DFT results

Task: estimate the PBEsol result for rhombohedral LuOF (lutetium oxyfluoride) (space group #166).
Answer: lowest zone-center optical phonon frequency (negative if imaginary) 98.09 cm⁻¹, mean coefficient of linear thermal expansion at room temperature 11.60 10⁻⁶/K, thermodynamic Grüneisen parameter γth at room temperature 1.923, constant-pressure heat capacity at room temperature 63.51 J/(mol K) and entropy at 298.15 K 69.75 J/(mol K)

In experiments on BaCl2 (Pnma), the heat capacity is 75.1 J/(mol K) (298.15 K) and the standard entropy is 125.5 J/(mol K) (298 K).
Q: What does LDA give for cubic barium chloride (BaCl2) (space group #225)?
A: The lowest zone-center optical phonon frequency (negative if imaginary) is 144.3 cm⁻¹, the mean coefficient of linear thermal expansion at room temperature is 18.69 10⁻⁶/K, the thermodynamic Grüneisen parameter γth at room temperature is 1.647, the constant-pressure heat capacity at room temperature is 74.16 J/(mol K) and the entropy at 298.15 K is 117.69 J/(mol K).

Task: estimate the PET-OMAD-S (machine-learned potential) result for L12 ScPd3 (space group Pm-3m).
Answer: lowest zone-center optical phonon frequency (negative if imaginary) 138.2 cm⁻¹, mean coefficient of linear thermal expansion at room temperature 9.968 10⁻⁶/K, thermodynamic Grüneisen parameter γth at room temperature 1.704, constant-pressure heat capacity at room temperature 96.72 J/(mol K) and entropy at 298.15 K 140.84 J/(mol K)

In experiments on NbAs (I41md), the heat capacity is 46.08 J/(mol K) (Weyl semimetal phase, single crystal, 300 K, thermal relaxation calorimetry).
Q: What does PET-OMAD-S (machine-learned potential) give for tetragonal NbAs (niobium arsenide) (space group #109)?
A: The lowest zone-center optical phonon frequency (negative if imaginary) is 139.0 cm⁻¹, the mean coefficient of linear thermal expansion at room temperature is 7.719 10⁻⁶/K, the thermodynamic Grüneisen parameter γth at room temperature is 1.589, the constant-pressure heat capacity at room temperature is 46.60 J/(mol K) and the entropy at 298.15 K is 57.28 J/(mol K).

Q: What does PBEsol give for ReB2-type osmium diboride (OsB2)?
A: The lowest zone-center optical phonon frequency (negative if imaginary) is 131.8 cm⁻¹, the mean coefficient of linear thermal expansion at room temperature is 4.125 10⁻⁶/K, the linear thermal expansivity normal to the c-axis at room temperature is 4.057 10⁻⁶/K, the αc at room temperature is 4.262 10⁻⁶/K, the thermodynamic Grüneisen parameter γth at room temperature is 1.347 and the constant-pressure heat capacity at room temperature is 48.99 J/(mol K).

Task: estimate the PET-OMAD-S (machine-learned potential) result for tetragonal Al2GaN3 (space group #119).
Answer: lowest zone-center optical phonon frequency (negative if imaginary) 203.8 cm⁻¹, mean coefficient of linear thermal expansion at room temperature 3.487 10⁻⁶/K, thermodynamic Grüneisen parameter γth at room temperature 0.794, constant-pressure heat capacity at room temperature 97.80 J/(mol K) and entropy at 298.15 K 76.02 J/(mol K)

Task: estimate the PET-OMAD-S (machine-learned potential) result for half-Heusler AuMgSn.
Answer: lowest zone-center optical phonon frequency (negative if imaginary) 132.2 cm⁻¹, mean coefficient of linear thermal expansion at room temperature 17.45 10⁻⁶/K, thermodynamic Grüneisen parameter γth at room temperature 2.086, constant-pressure heat capacity at room temperature 74.10 J/(mol K) and entropy at 298.15 K 117.03 J/(mol K)

In the lab, TiAl (L1_0, P4/mmm) shows a linear thermal expansion coefficient of 11 10⁻⁶/K. In the lab, TiAl (P4/mmm) shows a linear thermal expansion coefficient of 10.8 10⁻⁶/K (298 K) and a heat capacity of 48.6 J/(mol K). In the lab, TiAl (γ, P4/mmm) shows a linear thermal expansion coefficient of 11 10⁻⁶/K (polycrystal, 300 K).
Task: estimate the PBEsol result for trigonal TiAl (titanium aluminide) (space group #164).
Answer: lowest zone-center optical phonon frequency (negative if imaginary) 123.2 cm⁻¹, mean coefficient of linear thermal expansion at room temperature 10.44 10⁻⁶/K, linear thermal expansivity normal to the c-axis at room temperature 8.829 10⁻⁶/K, αc at room temperature 13.67 10⁻⁶/K, thermodynamic Grüneisen parameter γth at room temperature 1.428 and constant-pressure heat capacity at room temperature 47.28 J/(mol K)

Experiment gives Lu (P63/mmc) a linear thermal expansion coefficient of 9.9 10⁻⁶/K (hcp, 297 K, polycrystal average), a linear thermal expansion coefficient of 4.8 10⁻⁶/K (in the basal plane, 295 K, CRC Handbook rare-earth table), a linear thermal expansion coefficient of 20 10⁻⁶/K (along c, 295 K, CRC Handbook rare-earth table), a Grüneisen parameter of 1.15 (hcp) and a heat capacity of 26.6 J/(mol K) (298.15 K).
Task: estimate the PET-OMAD-S (machine-learned potential) result for hcp lutetium (Lu).
Answer: lowest zone-center optical phonon frequency (negative if imaginary) 65.84 cm⁻¹, mean coefficient of linear thermal expansion at room temperature 9.968 10⁻⁶/K, linear thermal expansivity normal to the c-axis at room temperature 8.381 10⁻⁶/K, αc at room temperature 13.14 10⁻⁶/K, thermodynamic Grüneisen parameter γth at room temperature 0.942 and constant-pressure heat capacity at room temperature 24.80 J/(mol K)

Q: What does PET-OMAD-S (machine-learned potential) give for tetragonal C2HfNb (space group #123)?
A: The lowest zone-center optical phonon frequency (negative if imaginary) is 178.2 cm⁻¹, the mean coefficient of linear thermal expansion at room temperature is 6.453 10⁻⁶/K, the linear thermal expansivity normal to the c-axis at room temperature is 6.768 10⁻⁶/K, the αc at room temperature is 5.825 10⁻⁶/K, the thermodynamic Grüneisen parameter γth at room temperature is 1.825 and the constant-pressure heat capacity at room temperature is 75.84 J/(mol K).

Measurements on ScB2 (P6/mmm) find a linear thermal expansion coefficient of 7.1 10⁻⁶/K (293 to 873 K, average over directions) and a linear thermal expansion coefficient of 4.9 10⁻⁶/K (along c, 303 to 1373 K).
Task: estimate the PET-OMAD-S (machine-learned potential) result for AlB2-type ScB2 (space group P6/mmm).
Answer: lowest zone-center optical phonon frequency (negative if imaginary) 414.0 cm⁻¹, mean coefficient of linear thermal expansion at room temperature 5.589 10⁻⁶/K, linear thermal expansivity normal to the c-axis at room temperature 1.683 10⁻⁶/K, αc at room temperature 13.40 10⁻⁶/K, thermodynamic Grüneisen parameter γth at room temperature 1.063 and constant-pressure heat capacity at room temperature 49.50 J/(mol K)

Task: estimate the PBEsol result for tetragonal Cu2Si2Sr (space group #139).
Answer: lowest zone-center optical phonon frequency (negative if imaginary) 92.38 cm⁻¹, mean coefficient of linear thermal expansion at room temperature 13.50 10⁻⁶/K, thermodynamic Grüneisen parameter γth at room temperature 1.675, constant-pressure heat capacity at room temperature 118.35 J/(mol K) and entropy at 298.15 K 154.35 J/(mol K)